Calculations on ilmenite-type ZnSiO3 (space group R-3) (+3.6% uniaxial strain along [0001]) with Hartree-Fock yield a theoretical minimum direct band gap of 15.07 eV.
With PBEsol with spin–orbit coupling, we obtain for LaIr2GeSi (space group I4mm) a ħω_max of 48 meV.
Calculations on TlBrO4 (space group Pnma) with r2SCAN meta-GGA yield a ΔE_hull of 342 meV per atom, a crystal binding energy relative to isolated atoms of 2.49 eV/atom, a theoretical density of 5.42 g cm⁻³ and a formation energy per atom including spin-orbit coupling of 0.009 eV/atom.
With r2SCAN+rVV10, we obtain for C5H9Cl2O3V (space group C2/c) a ΔE_hull of 169 meV per atom, a crystal binding energy relative to isolated atoms of 4.44 eV/atom and a theoretical density of 1.93 g cm⁻³.
With MS1, we obtain for LaB4C4 (space group P-6m2) (ε_biax = +2.4% in the (0001) plane) a mean density of states in a window of roughly ±0.2 eV centred on EF of 0.398 states/eV per atom, an energy relative to the unstrained structure of 24.36 meV per atom and a mean in-plane stress (negative in compression) of 11.80 GPa.
Calculations on the (110) face of chalcopyrite AgAlSe2 (outermost layer Se, subsurface AgAl, from the bulk band edges) with HSE06 hybrid DFT yield an E_vac − E_VBM of 6.4 eV.
Calculations on VPt3S3Se5 (space group P3m1) with rVV10 yield a wavenumber of the lowest-lying optical phonon at the Brillouin zone centre (negative if imaginary) of 21.05 cm^-1.
Calculations on NiSi3P3 (space group P21) with r2SCAN meta-GGA yield a theoretical density of 3.52 g cm⁻³.
Calculations on yttrium gallium garnet (Y3Ga5O12) with r2SCAN meta-GGA yield a bulk/shear modulus ratio of 1.95, a compressional wave velocity of 7.14 km s⁻¹, a transverse sound velocity of 3.94 km s⁻¹, an average sound velocity of 4.39 km s⁻¹, a Debye temperature of 578 K and a κL,min of 1.6 W m-1 K-1. As measured, it has a Debye temperature of 585 K (garnet, from elastic constants).
With r2SCAN meta-GGA, we obtain for Na3Np2VSe6 (sodium neptunium vanadium selenide) (space group C2/m) a local magnetic moment on Np of 3.52 μ_B and a local magnetic moment on V of 2.42 μ_B.
With r2SCAN with HSE06 band edges, we obtain for Si on O's site in cubic Sc2O3 (space group Ia-3) (remark: further charges may be stable) a transition level ε(4+/3+) measured from the VBM of 3.53 eV, a transition level ε(4+/3+) measured down from the CBM of 2.16 eV, a transition level ε(3+/0) measured from the VBM of 3.66 eV, a transition level ε(3+/0) measured down from the CBM of 2.03 eV, a transition level ε(0/−) measured from the VBM of 4.65 eV and a transition level ε(0/−) measured down from the CBM of 1.05 eV.
With SevenNet-l3i5 (machine-learned potential), we obtain for the Pd-In compound Pd3In (space group Pm-3m) (uniaxial [111] strain of -0.8%) an energy relative to the unstrained structure of 0.535 meV per atom and a stress along the uniaxial loading direction (positive for tension) of -1.294 GPa.
With r2SCAN+rVV10, we obtain for Rb2Hg2Bi (space group Immm) a R at λ = 450 nm of 40 %, a R at λ = 550 nm of 51 %, a R at λ = 633 nm of 46 % and a R at λ = 650 nm of 44 %.
Calculations on a substitutional Ge impurity at the Mo site in WC-type MoC (1/18 substitution) with PET-OMat-S (machine-learned potential) yield a ΔE_sub of 4.5 eV.
With r2SCAN meta-GGA, we obtain for LaEuPd4P4 (lanthanum europium palladium phosphide) (space group P4/mmm) a principal component of the electric field gradient at the lanthanum site of -1.25 ×10²¹ V/m², an asymmetry parameter η of the La EFG tensor of 0.00, a size of the La NMR quadrupolar coupling CQ of 6.24 MHz, a highest-frequency La NQR line of 1.34 MHz, a principal component of the electric field gradient at the europium site of -2.80 ×10²¹ V/m² and an asymmetry parameter η of the Eu EFG tensor of 0.12.
Calculations on amorphous In0.15Ge0.15Te0.7 with r2SCAN+rVV10 (remark: a learned potential made the glass) yield a constant-volume specific heat (harmonic approximation, 500 K) of 0.210 J g⁻¹ K⁻¹ and a constant-volume specific heat (harmonic approximation, 600 K) of 0.211 J g⁻¹ K⁻¹.
Calculations on CuTi2SbO6 (space group P31m) with r2SCAN meta-GGA yield a net magnetic moment μ of 0.0 μ_B/atom.
Calculations on Tl2TeI6 (space group P21/c) with SCAN yield an enthalpy of formation of -0.4 eV/atom.
With r2SCAN+rVV10, we obtain for monolayer SnSe on Sn(101) an unrelaxed work of separation W_sep of 0.492 J/m^2, an interlayer distance of 2.93 Å, a contact work function of 4.38 eV and a ΔE_vac on adding the sheet of -0.183 eV.
With r2SCAN+rVV10, we obtain for LiInGaGeAs (space group R3m) a shear modulus of elasticity of 41 GPa and an elastic modulus (E) of 100 GPa.
With HSE03, we obtain for the (110) face of Pb2HgO2Cl2 (space group C2/m) (thickness t = 11.0 Å) a surface EA of 3.4 eV.
Calculations on cubic SrTiO3 (space group Pm-3m) (sheared by +3.38% between the [110] and [001] axes) with DFT-LDA yield an energy relative to the unstrained structure of 5.068 meV per atom and a shear stress of 4.207 GPa.
With PBE0, we obtain for a substitutional Ti impurity at the Hf site adjacent to an O interstitial in ferroelectric orthorhombic HfO2 (remark: Ti_Hf–O_i(-6) may not be converged) a transition level ε(4−/6−) measured from the VBM of 6.27 eV.
With r2SCAN+SOC, we obtain for WNi5Al4 (space group P4/mmm) (-3% biaxial strain in the (001) plane) a mean density of states in a window of roughly ±0.2 eV centred on EF of 0.557 states/eV per atom.
With DD-RSH-CAM, we obtain for LiLa2TaO6 (lithium lanthanum tantalum oxide) (space group P21/c) (sheared by +1.2% between the [100] and [010] axes) a theoretical minimum direct band gap of 6.972 eV.
With DFT (PBEsol), we obtain for modified spinel Mg2SiO4 (remark: without LO-TO splitting) a highest optical phonon frequency at Γ of 920 cm^-1. In experiments on Mg2SiO4 (Fd-3m), the highest zone-centre phonon is 834 cm⁻¹ (Raman).
With r2SCAN+U+rVV10, we obtain for RbMnBr4 (space group C2/c) a ΔE_hull of 75 meV per atom and a theoretical density of 4.28 g cm⁻³.
Calculations on C on Sb's site in Al2BiSb (space group I-42d) (in the growth that favours it most) with r2SCAN+rVV10 with HSE06 band edges yield an energy of defect formation with the Fermi level at the gap centre of 1.55 eV.
With r2SCAN meta-GGA, we obtain for NaHg6F12 (space group R-3) a R at λ = 450 nm of 5 %, a R at λ = 550 nm of 2 %, a R at λ = 633 nm of 1 % and a R at λ = 650 nm of 1 %.
Calculations on the Ca-La compound Ca3La2 (space group R-3m) with r2SCAN meta-GGA yield a mean atomic volume of 41 Å³ per atom.
With r2SCAN meta-GGA, we obtain for Sr4Ni3C5 (strontium nickel carbide) (space group C2/m) a compression modulus of 74 GPa.
With r2SCAN meta-GGA, we obtain for Er3Ag2Ga9 (space group Immm) a shear modulus of elasticity of 35.2 GPa and an elastic modulus (E) of 93 GPa.